r²SCAN+U predicts that NaMoF6 (space group C2/m) (remark: the magnetic order is undecided) has a largest atomic moment of 0.53 μB, a magnetisation of 0.09 T and a lead of parallel spins over the best other order of 0.0 meV per magnetic atom.

r²SCAN+rVV10 gives calcium thiocyanate (space group P4_2/nmc) a volume of 18.1 Å³ per atom. In the lab, Ca(SCN)2 (C2/c) shows a volume of 17.37 Å³/atom (diffraction).

r²SCAN gives SrHf4(PO4)6 (space group R-3) an electronic permittivity of 2.79, a lowest optical vibration at Γ of 44 cm⁻¹ and a highest vibration at Γ, with the longitudinal shift of 1241 cm⁻¹.

GGA-PBEsol gives platinum dibismuthide (space group Pa-3) (using the PtSb2 cell parameters) a density of states within about 0.4 eV of the Fermi level of 0.266 states/eV per atom.